DFT results

## CH4N2O (space group Pnma)
PET-OMat-S+D3(BJ) (machine-learned potential) results
volume: 8.4 Å³ per atom

## ScZr4Ru (space group C2/m)
DFT (r2SCAN) results
interband ε2 (3 eV): 18
interband ε2 (5 eV): 8.7

## Na2TlBiI3Br3 (space group P1)
DFT (r2SCAN) results
static dielectric constant: 13.0

## Er2SiO4Se (space group Pbcm), temp. 300 K
DFT (r2SCAN) results
lattice thermal conductivity within one 100 nm grain (a): 1.8 W/(m K)
lattice thermal conductivity within one 100 nm grain (b): 2.9 W/(m K)
lattice thermal conductivity within one 100 nm grain (c): 1.8 W/(m K)

## cesium tetrabromomercurate (space group P2_1/c)
r2SCAN+rVV10 results
volume: 39.2 Å³ per atom
expt.: volume 40.00 Å³/atom (213 K, diffraction)

## A15 AlMo3
DFT (r2SCAN) results
density of states within about 0.2 eV of the Fermi level: 0.443 states/eV per atom

## La4CoSnSb (space group Cmcm)
DFT (r2SCAN) results
resistivity times mean free path along worst axis: 72.3 ×10⁻¹⁶ Ω m²

## AlGaTe3 (space group Cc)
r2SCAN+rVV10 shifted to the HSE06 gap results
refractive index at long wavelengths: 2.91
electronic permittivity: 8.45
refractive index at 589 nm: 3.50
birefringence at long wavelengths: 0.072
birefringence at 589 nm: 0.432
onset of direct absorption at 1 per μm: 1.94 eV

## half-Heusler DyNiSb (100) covered by trigonal HfSe2 (0001)
r2SCAN+rVV10 results
work of separation: 1.06 J/m²
shortest distance across: 2.34 Å
interface dipole: 1.40 eV

## SrCa2Te3 (space group P-3m1)
r2SCAN+SOC results
undoped conductivity over relaxation time (900 K): 0.00022 ×10¹⁸ per Ω m s

## C12H4F6 (space group C2/c)
r2SCAN+rVV10 results
rms displacement at 298 K (F, a): 0.171 Å
rms displacement at 298 K (F, b): 0.184 Å
rms displacement at 298 K (F, c): 0.165 Å

## CeNCl (space group P4/nmm)
DFT (r2SCAN) results
field gradient Vzz (Ce): 11.1 ×10²¹ V/m²
field gradient's asymmetry (Ce): 0.00
field gradient Vzz (N): 0.34 ×10²¹ V/m²
field gradient's asymmetry (N): 0.00
quadrupole coupling size (N): 0.169 MHz
highest NQR line (N): 0.127 MHz